| Crystal | Space group | System | Method | Remark | Result | measured |
|---|---|---|---|---|---|---|
| cubic Mg₃Rh₂Si | #227 | - | r²SCAN | - | field gradient Vzz (Mg) -2.37 ×10²¹ V/m²; field gradient's asymmetry (Mg) 0.41; quadrupole coupling size (Mg) 11.4 MHz; highest NQR line (Mg) 3.31 MHz; field gradient Vzz (Rh) -6.57 ×10²¹ V/m²; field gradient's asymmetry (Rh) 0.00 | - |
| parkerite-type Rh₃Bi₂Se₂ | - | - | r²SCAN | metallic, and in good metals electrons carry most of the heat | bulk over shear modulus 2.05; longitudinal sound speed 3.01 km/s; transverse sound speed 1.63 km/s; mean sound speed 1.82 km/s; Debye temperature 196 K; minimum lattice thermal conductivity 0.46 W/(m K) | Debye temperature 194 K (polycrystal, calorimetric, relaxation calorimetry) |
| CoIrO4 | Cmmm | - | HSE06 | - | sizes of the largest moments within atomic spheres (Co) 3.04 μB; sizes of the largest moments within atomic spheres (Ir) 0.72 μB | - |
| rhombohedral Na₂Ni₃Cl₈ | #166 | - | r2SCAN+U | - | energy of formation -1.3 eV/atom | - |
| tetragonal NiPt₉Al₂ | #123 | - | r²SCAN | - | electrons per atom (filled shells, Ni 3d) 8.7; band centre from the Fermi level (filled shells, Ni 3d) -2.09 eV; electrons per atom (filled shells, Pt 5d) 8.9; band centre from the Fermi level (filled shells, Pt 5d) -3.64 eV; electrons per atom (filled shells, Al 3p) 2.1; band centre from the Fermi level (filled shells, Al 3p) -5.12 eV | - |
| monoclinic AsP₃ | #8 | hole carriers | r2SCAN + spin-orbit coupling | The undoped crystal's own electrons and holes change the coefficient by 10 μV/K or more up to 10¹⁹ per cm³ at 300 K, up to 10²⁰ at 600 K and up to 10²⁰ at 900 K, and the second set's often at heavier doping and lower temperature too. Those values, of which some even have their sign reversed, hang on the gap, and on giving electrons and holes the same relaxation time. r2SCAN usually makes a gap too narrow. HSE06 gives these bands a gap of 0.55 eV | Seebeck coefficient at 600 K (doping 1e+18 per cm³) -108 μV/K; Seebeck coefficient at 600 K (doping 1e+19 per cm³) -37 μV/K; Seebeck coefficient at 600 K (doping 1e+20 per cm³) 170 μV/K; Seebeck coefficient at 600 K (doping 1e+21 per cm³) 50 μV/K | - |
| orthorhombic Ba₂CaPt₂ | #71 | - | r²SCAN | - | reflectance (450 nm) 39 %; reflectance (550 nm) 37 %; reflectance (633 nm) 43 %; reflectance (650 nm) 44 % | - |
| Rb2WO4 | C2/m | interstitial Rb | r2SCAN with HSE06 band edges | further charges may be stable | unpaired electrons (charge +1) 0.00; unpaired electrons (charge 0) 1 | - |
| CaTe2O5 | C2/c | - | PBEsol | - | mean electron mass 0.91 m_e | - |
| monoclinic In₂BiSbSe₄ | #10 | - | vdW-DF2 | - | lowest optical phonon at the zone centre (negative if imaginary) -47.84 cm⁻¹ | - |
| hexagonal KSnAs | #186 | - | r2SCAN and r2SCAN+rVV10 | - | electronic permittivity 8.75; ionic permittivity 2.38; refractive index 2.96; birefringence 0.673; reflectance below the gap 0.245; electronic polarisability 16.0 Å³ per formula unit | - |
| B3P2As | P3m1 | - | rSCAN | - | volume 12 Å³/atom | - |